compound	space group	case	theory	result	experiment
tetragonal BiIn4Au3Ba2	P-4m2	-	r²SCAN	Ba-5d N(EF) per eV per Ba atom 0.48; Au-5d N(EF) per eV per Au atom 0.075; In-5s N(EF) per eV per In atom 0.040; In-5p N(EF) per eV per In atom 0.43; Bi-6s N(EF) per eV per Bi atom 0.020; Bi-6p N(EF) per eV per Bi atom 0.32	-
fergusonite NbYO4	C2/c	nitrogen dopant on an oxygen site (N_O), site 8f at 0.25 0.47 0.2	r2SCAN with HSE06 band edges	number of unpaired electrons in the +3 charge state 0.00; number of unpaired electrons in the +2 charge state 1; number of unpaired electrons in the +1 charge state 0.00; number of unpaired electrons in the -1 charge state 0.00	-
orthorhombic Y3Li5	Amm2	-	PET-OMat-S (machine-learned potential)	G_Hill 11.32 GPa; modulus of elasticity (Hill average) 29.43 GPa; highest Γ-point phonon frequency of the simulation cell 333.1 cm-1; νH 0.300; polycrystalline longitudinal sound velocity 3.968 km/s; speed of sound (shear waves, polycrystal) 2.122 km/s	-
tetragonal FrClF3	I4/mmm	-	r2SCAN shifted to the HSE06 gap	refractive index at 589 nm (E ⊥ c) 1.76; n (E ∥ c, λ = 589 nm) 1.69	-
trigonal AlBiAsO6	P-31c	-	HSE06+SOC	intrinsic Saa(300 K) 0 μV K⁻¹; intrinsic Saa(600 K) 2 μV K⁻¹; intrinsic Saa(900 K) 8 μV K⁻¹; intrinsic c-axis thermopower at 300 K 8 μV K⁻¹; intrinsic c-axis thermopower at 600 K 7 μV K⁻¹; intrinsic c-axis thermopower at 900 K 11 μV K⁻¹	-
hexagonal TlV3O12Se2	P63	-	r²SCAN	shear elastic modulus 21.1 GPa; modulus of elasticity 52.6 GPa; transverse contraction ratio 0.25; D_calc 4.64 g cm⁻³; bulk modulus 27.9 GPa; universal anisotropy 1.1	-
tetragonal InAg6Mg2	P42/mnm	-	r²SCAN	plasma frequency ωp 6.69 eV; Fermi velocity vF (rms) 10.4 ×10⁵ m/s; resistivity–mean free path product (ρλ) 12.1 ×10⁻¹⁶ Ω m²; lowest plasma frequency ωp 6.60 eV; largest intraband plasma frequency 6.85 eV; ρ0λ along the best axis 11.3 ×10⁻¹⁶ Ω m²	-
3C-SiC	F-43m	+1% biaxial strain in the (111) plane	PBEsol	minimum optical phonon frequency ω_min at the Γ point (imaginary modes negative) 768.7 cm-1; average high-frequency dielectric constant 7.093; orientationally averaged refractive index in the long-wavelength limit 2.663; birefringence Δn (ne − no) -0.018	unstrained SiC (F-43m): electronic permittivity = 6.52; unstrained SiC (phase not stated): size of the birefringence = 0.043 (visible); unstrained SiC (β, F-43m): refractive index = 2.647 (at 589 nm)